DFT results

Q: What does HSE give for PbSO4 (space group Ama2, orthorhombic)?
A: The calculated smallest direct gap is 5.52 eV.

Q: What does HSE give for InCl (space group Fm-3m, cubic)?
A: The calculated smallest direct gap is 2.01 eV.

Task: estimate the HSEsol result for Mg2Si (space group Fm-3m, cubic).
Answer: calculated smallest direct gap 2.56 eV, calculated density 2.03 g/cc and energy above the convex hull of competing phases -58 meV/atom
In the lab, Mg2Si (Fm-3m) shows a smallest direct gap of 2.17 eV (roughly, at 77 K, by reflectivity) and a density of 1.99 g/cm³ (300 K).

Task: estimate the r2SCAN+rVV10 result for HgTaOF4 (space group P-1, triclinic).
Answer: calculated smallest direct gap 3.59 eV

Task: estimate the HSE result for TlBa2PaO6 (space group P21/c).
Answer: calculated smallest direct gap 4.14 eV

Q: What does HSE give for NaTiNSe (space group Pmmn, orthorhombic)?
A: The calculated smallest direct gap is 0.55 eV.

Q: What does r²SCAN give for NiMn2Cr2Se6 (space group C2/m, monoclinic)?
A: The calculated smallest direct gap is 0.17 eV.

Q: What does HSE give for KBF4 (space group F-43m, cubic)?
A: The calculated smallest direct gap is 9.30 eV.

Q: What does HSE give for Cs2LuAlO4 (space group P2_1, monoclinic)?
A: The calculated smallest direct gap is 5.12 eV.

Task: estimate the r2SCAN+rVV10 result for Tl2I3Br (space group P21/m).
Answer: calculated smallest direct gap 1.64 eV

Task: estimate the r²SCAN result for Sr2GeP4 (space group I-42d, tetragonal).
Answer: calculated smallest direct gap 0.92 eV

Task: estimate the HSE result for Ga5SbP4 (space group Imm2).
Answer: calculated smallest direct gap 1.39 eV, calculated density 4.51 g/cc and energy above the convex hull of competing phases 40 meV/atom

Task: estimate the HSE result for ZnIn2S4 (space group I-42d).
Answer: calculated smallest direct gap 2.45 eV
In the lab, ZnIn2S4 (hexagonal, P63mc) shows a band gap of 2.4 eV (powder, UV-vis diffuse reflectance).

Task: estimate the HSE06+D3 result for UO2(SeO4) (space group P2_1/c, monoclinic).
Answer: calculated smallest direct gap 4.59 eV, calculated density 5.69 g/cc and energy above the convex hull of competing phases 1 meV/atom

Q: What does HSE give for Hf2ZrGeO8 (space group I-42m, tetragonal)?
A: The calculated smallest direct gap is 6.08 eV.

Task: estimate the r²SCAN result for Cs2Y2(SeO5)(SeO4)2 (space group C2/c, monoclinic).
Answer: calculated smallest direct gap 3.53 eV